Q: What does r2SCAN give for SrAu4In2Al [R-3m]?
A: The shear elastic modulus is 12.8 GPa, the elastic modulus (E) is 35.9 GPa, the Poisson's ratio is 0.41, the density is 10.7 g/cm³, the bulk modulus −V(∂P/∂V) is 60.4 GPa and the elastic anisotropy (universal index) is 2.9.

Task: estimate the r2SCAN result for BaGaAlO4 [C2].
Answer: dimensionless Fröhlich coupling strength for electrons 2.99, polaron binding energy E_pol (electron) 135 meV, polaron mass for electrons 0.80 m0, Fröhlich polaron coupling constant for holes 7.49 and average longitudinal optical (LO) phonon energy 43 meV

Task: estimate the HSE06 + SOC result for holes in LaIr4B4 [P42/n, No. 86].
Answer: Seebeck coefficient α for a doping density of 1e+18/cm³ at 900 K 13 μV/K, Seebeck coefficient α for a doping density of 1e+19/cm³ at 900 K 13 μV/K, Seebeck coefficient α for a doping density of 1e+20/cm³ at 900 K 13 μV/K and Seebeck coefficient α for a doping density of 1e+21/cm³ at 900 K 13 μV/K

Q: What does HSE06 give for RbNa2PuI6 [R3]?
A: The calculated band gap E_g is 2.88 eV.

Task: estimate the r2SCAN result for zircon-type YAsO4 [I41/amd].
Answer: ε(0) 9.3

Q: What does LDA give for Ca3GeO [Imma, No. 74] (+2.25% biaxial strain in the (001) plane, other dimensions held) (remark: doubtful: the gap is so narrow that the bands may be crossed or inverted)?
A: The calculated smallest direct gap is 0.032 eV.
Experimentally, unstrained Ca3GeO (Imma) has a band gap of 0.8 eV (powder, diffuse reflectance).

Task: estimate the r2SCAN result for BaZnIrO5 [C2/c, No. 15].
Answer: E above hull 61 meV/atom, cohesive energy 4.69 eV atom⁻¹, density 7.08 g/cm³ and E_form (SOC) -1.600 eV atom⁻¹

Q: What does r2SCAN give for urusovite CuAlO(AsO4) (at 600 K)?
A: The 50% thermal conductivity accumulation frequency is 54 1/cm and the 90% thermal conductivity accumulation frequency is 200 1/cm.

Task: estimate the r2SCAN result for V2CrSi6 [C222, No. 21].
Answer: average volume per atom 12.3 Å³ per atom

Q: What does HSE06 give for LiCuIn2Se2S2 [C2]?
A: The average volume per atom is 23.7 Å³ per atom.

Q: What does HSE06 give for BiAlO3 [Pcca, No. 54]?
A: The electronic dielectric constant is 4.20, the refractive index n is 2.05, the Δn is 0.101, the normal-incidence reflectivity from ε_∞ is 0.118 and the α_el is 8.22 Å³ per formula unit.

Q: What does r2SCAN give for U3As4 [I-43d, No. 220]?
A: The E_f is -1.10 eV atom⁻¹.
In experiments on U3As4 (I-43d), the formation enthalpy is -1.066 eV/atom (298 K).

Q: What does HSE06 give for TbAgCr2O8 [I-4m2, No. 119] (remark: 4f levels left out)?
A: The calculated minimum direct band gap is 2.38 eV.

Q: What does r2SCAN+SOC give for the Zr2AuGe2(100) surface [P4/mbm, No. 127] (3.4 Å film)?
A: The D(E) averaged from about 0.2 eV below to about 0.2 eV above E_F is 0.797 states/eV per atom.

Task: estimate the r2SCAN+rVV10 result for C19H12CoN4O4 [Cc, No. 9].
Answer: E above hull 221 meV/atom, cohesive energy 5.43 eV atom⁻¹ and density 1.75 g/cm³

Q: What does r2SCAN give for the YCu4In(110) surface [F-43m, No. 216]?
A: The γ_surf is 1.56 J/m².